| crystal | space group | system | measured | method | result |
|---|---|---|---|---|---|
| ordered In$_{0.5}$Al$_{0.5}$P$_{0.5}$Sb$_{0.5}$ | Pmm2 | cell parameters taken from InGaPSb | - | HSE12s | computed E$_{g}$^dir 0.927 eV |
| GeN$_{2}$Na$_{2}$ | I4/mmm | - | - | HSE06 | computed E$_{g}$^dir 1.659 eV |
| CdHg$_{2}$Se$_{3}$ | Cc | (010) surface, film thickness 13.0 Å | - | HSE06 | computed E$_{g}$^dir 1.177 eV |
| ordered Ba$_{2}$Sn$_{0.5}$Si$_{0.5}$Te$_{4}$ | Pm | - | - | HISS | computed E$_{g}$^dir 1.732 eV |
| BaMgBiF | P4/nmm | (100) surface, 11.6 Å film | bulk BaMgBiF (LaOAgS-type (1111) tetragonal, P4/nmm): band gap 0.9 eV (powder, diffuse reflectance) | HISS+SOC | computed E$_{g}$^dir 1.053 eV |
| AsCdNaO$_{4}$ | I$\bar{4}$ | cell parameters taken from NaZnAsO$_{4}$ | - | HSE06 | computed E$_{g}$^dir 4.598 eV; harmonic mean of the directional hole effective masses 2.319 m₀ |
| ordered Ga$_{0.5}$Al$_{0.5}$As$_{0.75}$P$_{0.25}$ | R3m | - | - | HSE06 | computed E$_{g}$^dir 1.958 eV |
| Mg$_{2}$Te$_{3}$Zn | Cc | - | - | PBEsol | computed E$_{g}$^dir 1.923 eV |
| CdCl$_{2}$H$_{2}$O$_{2}$Sr | P3m1 | - | - | HSE06 | computed E$_{g}$^dir 4.750 eV |
| ordered Cs$_{0.5}$RbNa$_{1.5}$P | R$\bar{3}$m | cell parameters taken from CsRb$_{2}$Na$_{3}$As$_{2}$ | - | r2SCAN | computed E$_{g}$^dir 0.656 eV |
| CdIn$_{2}$O$_{4}$ | R3m | cell parameters taken from CdGa$_{2}$O$_{4}$ | - | HSE06 | computed E$_{g}$^dir 2.558 eV |
| AlAsGa$_{2}$P$_{2}$ | I$\bar{4}$m2 | under biaxial strain of -1.5% in the (001) plane | - | r2SCAN+D3(BJ) | computed E$_{g}$^dir 1.968 eV |
| LiNbO$_{3}$ | P4mm | - | LiNbO3 (R3c): smallest direct gap 3.9 eV (single crystal, 298 K, direct transition) | DD-RSH-CAM | computed E$_{g}$^dir 5.431 eV |
| Ba$_{2}$ClGaO$_{3}$ | P4/nmm | - | - | r2SCAN+D3(BJ) | computed E$_{g}$^dir 2.833 eV |
| CS$_{2}$ | Cmce | under 3 GPa | - | HSE06+D3 | computed E$_{g}$^dir 3.408 eV |
| BaMg$_{3}$O$_{4}$ | Cmmm | - | - | HSE06 | computed E$_{g}$^dir 3.823 eV |
| Ag$_{2}$CdI$_{4}$ | P$\bar{4}$2m | - | - | PBEsol | computed E$_{g}$^dir 1.613 eV |
| AuGaTe2 | P1 | +0.5% biaxial strain in the (001) plane | - | M08-SO | computed E$_{g}$^dir 2.961 eV |
| In$_{7}$P$_{6}$Sb | Cm | - | - | GW (G0W0@HSE06) | computed E$_{g}$^dir 0.938 eV |
| TeZn | - | (110) surface, film thickness 12.8 Å | bulk TeZn (F-43m): band gap 2.26 eV (298 K) | HSE06@PBE | computed E$_{g}$^dir 2.460 eV |
| BrRhTe | C2/m | - | - | DSH | computed E$_{g}$^dir 1.628 eV |
| LuI3 | P63/m | +1.8% shear strain between [0001] and [11-20] | unstrained LuI3 (R-3): band gap 4.2 eV | HSE06+D3 | computed E$_{g}$^dir 3.353 eV; harmonic mean of the directional hole effective masses 0.467 m₀; strain-induced change in total energy 0.187 meV/atom; tangential stress 0.068 GPa |
| Cu$_{3}$N | Pm$\bar{3}$m | under biaxial strain of +2.4% in the (110) plane | Cu3N (cubic anti-ReO3, Pm-3m): smallest direct gap 1.68 eV (film, 300 K, FTIR transmission and reflection) | PBEsol+U | computed E$_{g}$^dir 1.580 eV |
| MgN$_{2}$Zr | P3m1 | - | - | WC | computed E$_{g}$^dir 2.924 eV |